Calculated properties

formula & space group & case & method & remark & result & experimental value \\
\hline
C20H12Ag2O4 & C2/c, no. 15 & - & r²SCAN+rVV10 & - & bulk modulus 18 GPa & - \\
film of Co2MnSi(211) on SrCaSi(001) & - & - & r²SCAN+rVV10 & this method failed a lab check: work of separation & work of separation 1.97 J/m² & - \\
Ag1 Br8 Cd2 Cs3 & P-3m1, no. 164 & - & r²SCAN+rVV10 shifted to the HSE06 gap & - & refractive index at 589 nm (across c) 1.85; refractive index at 589 nm (along c) 1.89 & - \\
Cr1 V1 (0 1 0) surface & Imma, no. 74 & 8.1 Å thick layer & PBEsol & - & density of states within about 0.2 eV of the Fermi level 1.034 states/eV per atom & - \\
perovskite NaMgH3 & - & - & HSE06 & - & calculated least direct gap 4.53 eV; density 1.52 g/cm³; energy above competing phases -10 meV/atom & - \\
Bi3Te2Cl10 & P-1 & - & HSE06 & - & calculated band gap 1.74 eV & - \\
Al1 Mg3 Mo5 Na1 O20 & P-1, no. 2 & - & r2SCAN & - & shear modulus 34.4 GPa; Young's modulus 88.6 GPa; Poisson ratio 0.29; density 3.75 g/cm³; hydrostatic bulk modulus 67.9 GPa; universal anisotropy index 0.79 & - \\
CuLuS2 & R-3m & - & HSE06 & - & calculated band gap 2.22 eV & - \\
Cs2AgBiBr6 & Fm-3m & - & GW (G0W0 from r²SCAN) & - & calculated least direct gap 3.82 eV; quasiparticle weight at valence top 0.77; quasiparticle weight at conduction bottom 0.79; calculated band gap with spin-orbit coupling 2.35 eV; calculated least direct gap with spin-orbit coupling 3.02 eV & band gap = 2.3 eV (cubic double perovskite, powder, UV-Vis absorption); Cs2AgBiBr6 (Fm-3m): smallest direct gap = 2.5 eV (film, optical absorption) \\
Sr4AlRuO8 & Cmmm & - & r²SCAN + spin-orbit coupling & - & magnetic anisotropy constant 0.019 MJ/m³; magnetic anisotropy energy 0.022 meV per magnetic atom & - \\
Bi1 O6 Sc1 Te1 (10-12) surface & P-31c, no. 163 & terminated by O over O and O, from the bulk band edges & r2SCAN & - & surface electron affinity 4.11 eV & - \\
CuAlS2(110) deposited on AlInAs2(100) [zincblende (110)] & - & - & r²SCAN+rVV10 with HSE06 band edges & - & valence offset (film less substrate) -0.25 eV; conduction offset (film less substrate) 1.49 eV & - \\
LaLuCu2O2S2 & P4mm & - & HSE06 & - & calculated band gap 2.43 eV & - \\
Be1 Cd3 Se4 (2 1 0) surface & P-43m, no. 215 & terminated by half a plane of Cd over Se, from the bulk band edges & HSE06 & - & surface ionization energy 6.33 eV & - \\
Al1 Cu2 Ni1 Sc4 & R-3m, no. 166 & - & r2SCAN & - & bulk modulus 96 GPa & - \\
C1 Eu2 I3 Li1 N2 & Fd-3m, no. 227 & - & r2SCAN & - & field gradient Vzz (Li) 0.006 ×10²¹ V/m²; field gradient's asymmetry (Li) 0.00; quadrupole coupling size (Li) 0.0056 MHz; highest NQR line (Li) 0.0028 MHz; field gradient Vzz (Eu) -6.38 ×10²¹ V/m²; field gradient's asymmetry (Eu) 0.00 & - \\